Simulation summary

According to HSE06 hybrid DFT, Ag1 C2 Li1 O6 [#2] has a calculated Eg of 1.65 eV.
According to PET-OMAD-S (machine-learned potential), Ge2 Si1 [#141] ((001) biaxial strain, ε = +1%) has an average lattice thermal conductivity at 300 K of 46.19 W/m·K, a κL (⊥ c, 300 K) of 52.61 W/m·K, a lattice thermal conductivity in the c direction at 300 K of 33.34 W/m·K and a Tr(κL)/3 at 300 K with zero isotopic mass variance of 54.51 W/m·K.
According to PET-OMAD-S (machine-learned potential), rock-salt ScSb has a longitudinal sound velocity vl (polycrystalline) of 4.533 km/s, a polycrystalline transverse sound velocity of 2.533 km/s and a Debye temperature from elastic constants of 289.3 K.
At the HSE06 hybrid DFT level, B3PS3 [C2221] shows a calculated minimum direct band gap of 2.08 eV.
According to DFT (PBEsol), rock-salt HfN [#225] ((110) biaxial strain, ε = -3.6%) has a mean atomic volume of 10.9 Å³ per atom. As measured, unstrained HfN (Fm-3m) has a volume of 11.53 Å³/atom (diffraction).
According to VASP (PBE, rigid bands), Br|Si2|H at −1.5% strain with 16.5×10¹² holes per cm² has a Stark-effect gap shift ΔEg of 27 meV.
According to DFT (PBEsol), NaCl-type BaS (pressurized to 0.5 GPa) (remark: without LO-TO splitting) has an ω_max(Γ) of 149 cm⁻¹. As measured, BaS (Fm-3m) at ambient pressure has a highest zone-centre phonon of 150 cm⁻¹ (infrared reflection TO mode).
According to HSE06 hybrid DFT, double perovskite Sr₂CdWO₆ [#14] has a calculated Eg of 4.69 eV.
According to r²SCAN+U, Mg1 Mn1 Na2 O4 [#10] has a calculated density of 3.89 g/cc and an energy above the lowest-energy combination of other phases of 0 meV per atom.
According to r2SCAN meta-GGA, ordered W₀.₆₂₅Mo₀.₃₇₅ [#155] (remark: without LO-TO splitting) has an ω_max(Γ) of 269 cm⁻¹.
At the r2SCAN meta-GGA level, Co1 Cr1 Mn1 Si1 [#216] shows a calculated density of 6.88 g/cc, an energy above the lowest-energy combination of other phases of 13 meV per atom, a cohesive energy per atom of 4.37 eV atom⁻¹ and a Fermi-level density of states of 0.31 per eV per atom.
At the r²SCAN+U level, NiMnF6 [C2/m] shows a calculated density of 3.85 g/cc and an energy above the lowest-energy combination of other phases of 13 meV per atom.